With r²SCAN shifted to the HSE06 gap, we obtain for tetragonal LiAg$_2$PO$_4$ (space group I$\bar{4}$) a RI at 589 nm (polarization ⊥ c) of 1.86 and a refractive index n$_c$ at 589 nm of 1.85.
With r²SCAN, we obtain for orthorhombic Y$_3$Pd (space group Pnma) an E$_{form}$ of -0.48 eV/atom.
Calculations on monoclinic KNa$_3$WO$_5$ (space group C2/m) with r²SCAN yield a nearest-neighbour W–O distance of 1.82 Å, a nearest-neighbour Na–O distance of 2.26 Å and a nearest-neighbour K–O distance of 2.84 Å.
Calculations on p-type transport in rhombohedral Ba$_3$YIrO$_6$ (space group R$\bar{3}$c) with r²SCAN + spin-orbit coupling (remark: The holes are so heavy that they may hop rather than move in bands, which the calculation assumes) yield a peak relaxation-time-normalized power factor at 300 K of 6.1 ×10¹⁰ W/(m K² s), a peak relaxation-time-normalized power factor at 600 K of 4.8 ×10¹⁰ W/(m K² s) and a peak relaxation-time-normalized power factor at 900 K of 3.8 ×10¹⁰ W/(m K² s).
With r²SCAN, we obtain for FeSbS (space group Pmn21) an average DOS within approximately ±0.2 eV of the Fermi level of 0.170 states/eV per atom, a spin polarisation of the electronic states near the Fermi level of 3.05 % and a highest spin moment of any atom of 1.021 μB.
Calculations on F at the O position in tetragonal Pb$_4$ZrTi$_3$O$_{12}$ (PZT 25/75) (space group I4mm) (2a site, fractional coordinates 0, 0, 0.06, growth limit where the defect forms most readily) with r²SCAN with HSE06 band edges (remark: further charges may be stable) yield a defect formation energy at mid-gap of -0.03 eV.
Calculations on α-ferric oxide with HSE yield a volume of 10.0 Å3/atom. As measured, it has a volume of 10.06 Å³/atom (diffraction).
Calculations on monoclinic Ba$_3$AgZn$_3$ (space group C2/m) with r²SCAN yield an average Bader volume of Ba of 33.2 Å³, an average Bader volume of Ag of 31.6 Å³ and an average Bader volume of Zn of 32.3 Å³.